Simulation summary

RbScHfO₄ (No. 12) / hybrid DFT (HSE06) / average volume per atom 15.2 A^3/atom
C (No. 227), +0.8% uniaxial strain along [001] / GFN1-xTB (tight binding) / average volume per atom 5.6 A^3/atom; vs experimental value: unstrained C (Fd-3m): volume 5.67 Å³/atom (323 K, diffraction)
PbBiO₂I (No. 65) / hybrid DFT (HSE06) / average volume per atom 22.8 A^3/atom
InHfS₂ (No. 166) / DFT (r2SCAN) / average volume per atom 24.6 A^3/atom
SrAgNiAs₂ (No. 119), -1% biaxial strain in the (001) plane / DFT-PBEsol / average volume per atom 19.0 A^3/atom
MnP-type FeAs / DFT (r2SCAN) / average volume per atom 14.0 A^3/atom; vs experimental value: volume 13.81 Å³/atom (diffraction)
NaLuCr₂O₈ (No. 82) / DFT (r2SCAN) / average volume per atom 11.6 A^3/atom
Ti₃TaC₂N₂ (No. 166) / DFT-PBE / average volume per atom 10.2 A^3/atom
half-Heusler HfNiSn, +1.2% biaxial strain in the (001) plane / revPBE / average volume per atom 19.8 A^3/atom; vs experimental value: unstrained HfNiSn (F-43m): volume 18.76 Å³/atom (diffraction)
LiCuSb₂S₄ (No. 31) / r²SCAN+rVV10 / average volume per atom 21.2 A^3/atom
ScMoAs (No. 62) / DFT (r2SCAN) / average volume per atom 17.1 A^3/atom
MnTiBr₅ (No. 2) / r²SCAN+U+rVV10 / average volume per atom 27.8 A^3/atom
Ce₂AsO₂ (No. 194) / DFT (r2SCAN) / average volume per atom 19.1 A^3/atom
alpha-MoB₂, at 20 GPa / DFT-PBEsol / average volume per atom 8.2 A^3/atom; vs experimental value: MoB2 (P6/mmm) at ambient pressure: volume 8.27 Å³/atom (diffraction)
NdIrGe₂ (No. 71) / DFT-PBEsol / average volume per atom 19.4 A^3/atom
Y2C (R-3m), -3% uniaxial strain along [0001] / DFT-PBE / average volume per atom 22.5 A^3/atom; vs experimental value: unstrained Y2C (R-3m): volume 22.71 Å³/atom (diffraction)
CaPdSb (No. 216) / DFT (r2SCAN) / average volume per atom 24.2 A^3/atom
Sr₂TiVO₆ (No. 225) / DFT (r2SCAN) / average volume per atom 11.6 A^3/atom
hexagonal Ag₂O / DFT-PBEsol / average volume per atom 13.7 A^3/atom; vs experimental value: Ag2O (Pn-3m): volume 17.50 Å³/atom (diffraction)
Li3MgCuSn2 (R3m) / DFT (r2SCAN) / average volume per atom 18.2 A^3/atom
Ba2PdH4 (Pnma) / DFT (r2SCAN) / average volume per atom 16.9 A^3/atom
face-centered cubic Au, +2% biaxial strain in the (001) plane / EAM (force field) / average volume per atom 17.1 A^3/atom; vs experimental value: unstrained Au (Fm-3m): volume 16.96 Å³/atom (diffraction)
MnCu (P4/nmm) / r²SCAN+rVV10 / average volume per atom 12.8 A^3/atom
half-Heusler LuNiSb (No. 216) / r²SCAN+rVV10 / average volume per atom 19.8 A^3/atom; vs experimental value: volume 20.04 Å³/atom (diffraction)
B2 NiAl (Pm-3m) / DFT (r2SCAN) / average volume per atom 11.7 A^3/atom; vs experimental value: volume 11.96 Å³/atom (diffraction)
cubic perovskite CsYbF3 (Pm-3m) / PBE0 / average volume per atom 20.1 A^3/atom
SnMoSe₄ (No. 82) / DFT-PBEsol / average volume per atom 29.8 A^3/atom
AgCuAl2 (P-6m2) / DFT-PBEsol / average volume per atom 14.8 A^3/atom
zinc-blende ZnS (F-43m) / rSCAN / average volume per atom 19.4 A^3/atom; vs experimental value: volume 20.51 Å³/atom (diffraction)
rhombohedral SrUO₄ / r²SCAN+rVV10 / average volume per atom 13.6 A^3/atom
InGaN2 (R-3m), -2% biaxial strain in the (0001) plane / DFT-PBEsol / average volume per atom 10.7 A^3/atom
BiTeBr (Pnma) / r²SCAN+rVV10 / average volume per atom 33.5 A^3/atom